Simulation summary

Calculations on CaCoSn (P4/nmm) with MACE-MPA-0 (machine-learned potential) yield an elastic stiffness c44 of 19.60 GPa, a Poisson's ratio from the Hill-averaged bulk and shear moduli of 0.263, a longitudinal sound velocity vl (polycrystalline) of 3.820 km s⁻¹, a transverse elastic wave velocity in the polycrystal of 2.166 km s⁻¹ and a ΘD (elastic) of 254.3 K.

In experiments on Mg3La (Fm-3m), the volume is 26.29 Å³/atom (diffraction). Calculations on Mg3La intermetallic (Pm-3m) with HSE06 yield a cell volume per atom of 28.3 Å3/atom.

With r²SCAN+U and HSE06, we obtain for Ba2MnSi2O7 (P-42_1m) a frequency ω of the strongest infrared-active mode of 888 cm-1, an IR intensity of the most intense mode of 1551 km/mol, an IR intensity summed over all modes of 7304 km/mol and an ωLO,max of 1049 cm-1.

With r²SCAN, we obtain for BaCa2Mg intermetallic (P4mm) (remark: metallic, and in good metals electrons carry most of the heat) a B/G ratio of 2.01, a longitudinal sound velocity of 3.38 km s⁻¹, a shear wave velocity of 1.85 km s⁻¹, an average elastic wave velocity vm of 2.06 km s⁻¹, a Debye temperature of 176 K and a minimum lattice contribution to the thermal conductivity of 0.32 W m-1 K-1.

With r²SCAN, we obtain for La2Au3Al4Si (P-4m2) an ε1 at 633 nm of 1.5 and a dielectric loss factor ε″ at 633 nm wavelength of 19.

Calculations on AgBiSTe (1 0 0) (P4/nmm) (t_film = 4.7 Å) with r²SCAN+SOC yield a surface ionization energy of 5.07 eV.

Calculations on Pb3Zn2Te5 (Cm) with PBEsol (remark: doubtful: the gap is so narrow that the bands may be inverted) yield a hole effective mass mh* harmonically averaged over directions of 0.626 m0.

With r²SCAN+rVV10 with HSE06 band edges, we obtain for cubic CdS(110) on tetragonal CdGeAs2(110) (remark: not checked against measurements) a ΔEv (CdS relative to CdGeAs2) of -1.39 eV and a ΔEc (CdS relative to CdGeAs2) of 0.26 eV.

Calculations on Gd3Ni5Al19 intermetallic (Cmcm) with r²SCAN yield a Drude plasma frequency of 2.52 eV, a r.m.s. Fermi speed of 4.00 ×10⁵ m/s, a ρλ of 33.6 ×10⁻¹⁶ Ω m², a min. plasma freq. of 1.60 eV, a ħω_p (max) of 3.56 eV and a resistivity scaling figure of merit ρλ for the best axis of 17.9 ×10⁻¹⁶ Ω m².

Calculations on interstitial Ti in amorphous La2O3 (mean over sites) with HSE06 (remark: this method failed its lab check; a learned potential made the glass; only 1 of 5 sites gave a value) yield an effective correlation energy U for charge state +1 of 0.42 eV.

With r²SCAN, we obtain for Mg2ScTaN4 (P2/m) a mean Bader atomic volume of magnesium of 4.8 Å3, a mean Bader atomic volume of scandium of 8.2 Å3, a mean Bader atomic volume of tantalum of 9.7 Å3 and a mean Bader atomic volume of nitrogen of 14.5 Å3.

With r²SCAN + spin-orbit coupling, we obtain for C16H14K2N6O5 (C2) an electronic band gap at the r2SCAN+SOC level of 3.29 eV.

With r²SCAN+rVV10, we obtain for an amorphous solid of 25.0% Ag, 25.0% Sb, 50.0% Te by atoms (remark: a learned potential made the glass; this method failed its lab check; its conductivities tend to be low) a thermal conductivity at 100 K from Allen-Feldman theory of 0.164 W m-1 K-1, a thermal conductivity at 150 K from Allen-Feldman theory of 0.171 W m-1 K-1, a thermal conductivity at 200 K from Allen-Feldman theory of 0.174 W m-1 K-1, a thermal conductivity at 250 K from Allen-Feldman theory of 0.175 W m-1 K-1, a thermal conductivity at 400 K from Allen-Feldman theory of 0.177 W m-1 K-1 and a thermal conductivity at 500 K from Allen-Feldman theory of 0.177 W m-1 K-1.

Calculations on RuB (ruthenium monoboride) (P-6m2) (-1% (10-10) biaxial strain) with PBEsol yield a cell volume per atom of 9.8 Å3/atom.

Calculations on Sr2ScMoO6 (strontium scandium molybdenum oxide) (C2/m) with r²SCAN+U yield an electron DOS mass mde of 2.0 m0, a conduction band effective density of states Nc at 300 K of 6.9e+19 per cm³, a gap to the next-higher conduction band in the same spin channel of 0.11 eV, a hole effective mass mh* of 5.9 m0, an effective hole mass for density of states calculations of 15 m0 and an effective valence band density of states (300 K) of 1.4e+21 per cm³.

Calculations on Cd2Zn3Se4Te (Imm2) (at the lattice parameters of Mg2Zn3Se4Te) with r²SCAN yield a nearest-neighbor distance averaged over all atoms of 2.516 Å and a Cd-site bond length averaged over the 4 nearest neighbours of 2.650 Å.

With r²SCAN, we obtain for the (1 1 -2) surface of FeTa2S6 (iron tantalum sulfide) (Cm) (NM calculation) (remark: may be polar) a specific surface energy of 0.66 J m-2.

Calculations on GdBi2O4I (P4/mmm) with r²SCAN yield a ΔE_hull of 0.0 meV/atom, a cohesive energy per atom of 4.71 eV/atom, a density ρ of 8.46 g cm⁻³ and a formation energy per atom including spin-orbit coupling of -1.942 eV/atom.

Measurements on AlTi4N3 (P63/mmc) find a density of 4.7 g/cm³ (413 MAX phase). With r²SCAN, we obtain for AlTi4N3 MAX phase a density ρ of 4.81 g cm⁻³, an E_compound − E_competing phases of -23 meV/atom, a cohesive energy per atom of 6.23 eV/atom and an electronic density of states at the Fermi level N(EF) of 0.15 per eV per atom.

Calculations on (NH4)2SeBr6 (Fm-3m) with r²SCAN+rVV10 yield an electron DOS mass mde of 0.85 m0, a conduction band effective density of states Nc at 300 K of 2e+19 per cm³, a ΔE to next CB of 1.35 eV, a hole effective mass mh* of 1.4 m0, an effective hole mass for density of states calculations of 6.2 m0 and an effective valence band density of states (300 K) of 3.9e+20 per cm³.

Calculations on Fe2IrGa intermetallic (F-43m) with r²SCAN+DMFT at 600 K with a fixed double counting, paramagnetic, with an assumed rate for phonons yield a dc resistivity ρ at T = 600 K (DMFT) of 160 μΩ-cm and a paramagnetic DMFT Seebeck coefficient at 600 K of -12 μV K⁻¹.

Experiment gives WSi2 (I4/mmm) a shear modulus of 204 GPa, a Young's modulus of 467.9 GPa, a C11 of 442.8 GPa, a C13 of 81 GPa, a C33 of 552.3 GPa and a C44 of 211.6 GPa. Calculations on tetragonal tungsten disilicide (I4/mmm) with r²SCAN yield an effective isotropic shear modulus μ of 209 GPa, a polycrystalline Young's modulus E of 483 GPa, an elastic stiffness c11 of 453 GPa, an elastic stiffness c13 of 99.3 GPa, an elastic stiffness c33 of 587 GPa and an elastic stiffness c44 of 221 GPa.

Calculations on TlAg2TaS4 (Ama2) with r²SCAN+rVV10 yield an electric field gradient (EFG) Vzz at thallium nuclei of -8.23 ×10²¹ V/m², a Tl quadrupolar asymmetry parameter ηQ of 0.28, an electric field gradient (EFG) Vzz at tantalum nuclei of -4.75 ×10²¹ V/m², a Ta quadrupolar asymmetry parameter ηQ of 0.04, a size of the Ta NMR quadrupolar coupling CQ of 364 MHz and a highest Ta NQR frequency of 78.1 MHz.

Calculations on Cu2Sc2Ge4O13 (P2_1/m) (at a temperature of 600 K) with r²SCAN yield a cubic anharmonic force as a percentage of the harmonic force at classical thermal displacements of 21, a four-phonon share of heat-carrying phonon scattering in per cent of 25 and a wave-like tunneling share of κL in percent of 40.